DFT results

Within PET-OMat-S (machine-learned potential), SrCu4P2 (R-3m) is found to have a B_0 of 90 GPa.

Na3SbO3 (I-43m) was studied in r²SCAN, where its B_0 equals 46 GPa.

V2TiSiC4 (P3m1) was studied in PET-OMAD-S (machine-learned potential), where its B_0 equals 194 GPa.

Within PET-OMat-S (machine-learned potential), La2TaPt4Si3 (P-4m2) is found to have a B_0 of 141 GPa.

Ta2Ru (P-3m1) was studied in r²SCAN, where its B_0 equals 250 GPa.

La3Mg3PtAu2 (P-62m) was studied in r²SCAN, where its B_0 equals 65 GPa.

Within r²SCAN, YCo4B4 (P42/n) is found to have a B_0 of 224 GPa.

Cu2V2O7 (C2/m) was studied in r²SCAN, where its B_0 equals 48 GPa. Experimentally, Cu2V2O7 (phase not stated) has a bulk modulus of 64 GPa.

Within HSE, Mg2Pt9Ni (P4/mmm) is found to have a B_0 of 224 GPa.

elpasolite Rb2NaAlF6 (Fm-3m) was studied in r²SCAN, where its B_0 equals 50 GPa.

SrZnO2 (P3121) was studied in r²SCAN, where its B_0 equals 102 GPa.

Within r²SCAN, Y2Ir2Al (Immm) is found to have a B_0 of 131 GPa.

AlSI (P21/m) was studied in r²SCAN, where its B_0 equals 9 GPa.

Within r²SCAN, Ti4Ta2Ga3C3 (C2/c) is found to have a B_0 of 167 GPa.

Within DFT-LDA, CsBiTe2 (R-3m) is found to have a B_0 of 32 GPa.

Zr2Ni12P7 (P-6) was studied in r²SCAN, where its B_0 equals 208 GPa.

Cu2GeSiTe4 (Fmm2) was studied in r²SCAN+rVV10, where its B_0 equals 44 GPa.

Within GGA-PBEsol, GaAlB2N4 (R3m) is found to have a B_0 of 252 GPa.

Y6Cu2Al (Immm) was studied in r²SCAN, where its B_0 equals 56 GPa.

Within r²SCAN, Mg6Ag5Au (Cmmm) is found to have a B_0 of 74 GPa.

Within r²SCAN+U, Fe4O5 (Cmcm) is found to have a B_0 of 189 GPa. In the lab, it shows a bulk modulus of 190 GPa (single-crystal and powder X-ray diffraction in neon).

Within r²SCAN+rVV10, SrAsS3 (P21/c) is found to have a B_0 of 33 GPa.

Hf6RuSn2 (P-62m) was studied in r²SCAN, where its B_0 equals 127 GPa.

Within r²SCAN, Mg2Sn9O13 (C2/m) is found to have a B_0 of 55 GPa.

LiSc2Zr3Pt4AuPb2Sn3 (I-4m2) was studied in r²SCAN+rVV10, where its B_0 equals 124 GPa.

ZnCu7 (Fm-3m) was studied in BEEF-vdW, where its B_0 equals 116 GPa.

Ag2AsPS4 (P1) was studied in r²SCAN+rVV10, where its B_0 equals 25 GPa.

Within r²SCAN+rVV10, AgPdTe4 (P2/m) is found to have a B_0 of 58 GPa.

Within SevenNet-l3i5 (machine-learned potential), InGa2AlSb4 (P-42m) is found to have a B_0 of 35 GPa.

Within r²SCAN, ScPd2Pt5 (I4/mmm) is found to have a B_0 of 218 GPa.

MnNi2Pd (P4/mmm) was studied in r²SCAN, where its B_0 equals 177 GPa.

Y3SbTe2 (P-3m1) was studied in r²SCAN+rVV10, where its B_0 equals 67 GPa.